Computed values

## CoYB4 [Pbam]
r2SCAN results
remark: metallic, and in good metals electrons carry most of the heat
bulk/shear modulus ratio: 1.13
longitudinal elastic wave velocity (vl): 8.89 km s⁻¹
shear wave velocity: 5.66 km s⁻¹
Debye-averaged speed of sound: 6.22 km s⁻¹
Debye temperature θD: 875 K
minimum phonon thermal conductivity: 2.5 W/m-K

## 6H-zinc sulfide [P63mc]
r2SCAN results
average static dielectric constant: 8.5
average polar optical phonon energy ħω_po: 42 meV
average phonon energy: 27 meV
experiment: ZnS (phase not stated): static permittivity = 8 (impurity-activated phosphor, unexcited, approximate value)

## CaY2CBi [P4/mmm]
r2SCAN results
Y 4d orbital occupancy per atom: 2.1
C 2p orbital occupancy per atom: 3.6
occupied C 2p band centre relative to EF: -2.36 eV
Bi 6s orbital occupancy per atom: 1.7
occupied Bi 6s band centre relative to EF: -11.75 eV
Bi 6p orbital occupancy per atom: 4.1

## Sr2CaB2O6 [R-3m], nitrogen atom occupying an oxygen lattice site, in the growth limit that most favours this defect
r2SCAN with HSE06 band edges results
remark: The perfect crystal gains by a distortion that a defect or a carrier set off in another calculation, so it is probably unstable at 0 K, and these numbers are for the undistorted form
formation energy with the Fermi level at midgap: 2.06 eV

## MnBi4Te7 [C2/m]
r2SCAN+rVV10 results
magnitude of the spin contribution to the manganese magnetic moment in the presence of SOC: 4.38 μB

## Sr6GeO8 [Fm-3m]
r2SCAN results
1D u_rms(Sr) at 298 K: 0.081 angstrom
1D u_rms(Ge) at 298 K: 0.064 angstrom
1D u_rms(O) at 298 K: 0.083 angstrom

## SnIn3Mg3 [P63/m]
r2SCAN results
maximum ρλ over the transport axes: 13.5 ×10⁻¹⁶ Ω m²

## La6MgAg [I4/mmm]
r2SCAN results
shortest La–Ag distance: 3.38 angstrom
shortest La–Mg distance: 3.38 angstrom
nearest-neighbour spacing d(La–La): 3.74 angstrom

## LiTl(100) [Pm-3m]/InGa3N4(010) [Cm] [wurtzite (11-20)] interface
r2SCAN+rVV10 with HSE06 band edges results
remark: this method failed a lab check: a barrier's change between two metals on one substrate
electron injection barrier: 0.14 eV
hole injection barrier: 2.05 eV

## Hf3Si2(100) [P4/mbm] deposited on SrO(100) [Fm-3m]
r2SCAN+rVV10 results
remark: this method failed a lab check: work of separation
work of separation: 2.00 J/m2

## C4H4O2N2 [P-1]
r2SCAN+rVV10 results
n-type DOS effective mass: 4.4 m_0
effective DOS Nc (T = 300 K): 2.3e+20 cm^-3
spacing of the two lowest CBs: 0.44 eV
mh: 7.5 m_0
mdh*: 12 m_0
Nv at 300 K: 9.8e+20 cm^-3

## BaAgAuGeSe4 [C2]
HSE06 with spin–orbit coupling results
undoped Seebeck coefficient at 600 K: 90 μV/K
undoped Seebeck coefficient at 900 K: 65 μV/K

## InCuAu3 [P21/c]
BEEF-vdW results
density of states within about 0.4 eV of the Fermi energy: 0.278 states/eV per atom

## InNbO4 (indium niobate) [C2/m], fluorine atom occupying an oxygen lattice site, Wyckoff site 4i, x = 0.13, y = 0, z = 0.99
r2SCAN with HSE06 band edges results
remark: further charges may be stable
0–0 transition energy for hole capture starting from charge state 0: 3.99 eV
lattice reorganization energy λ (h⁺ capture, initial q = 0): 0.64 eV
average phonon energy for hole capture in charge state 0: 85 meV
lower bound on the HR factor for hole capture at charge 0: 7.6
luminescence band maximum for radiative capture of a hole by the defect with charge 0: 3.34 eV

## MnCu2GeS4 [I-42m]
r2SCAN results
computed minimum direct band gap: 0.99 eV
experiment: MnCu2GeS4 (orthorhombic wurtz-stannite, Pmn21): band gap = 2.21 eV (powder, diffuse reflectance UV-vis-NIR)

## V2H (divanadium hydride) [C2/m]
r2SCAN results
maximum ρλ over the transport axes: 9.12 ×10⁻¹⁶ Ω m²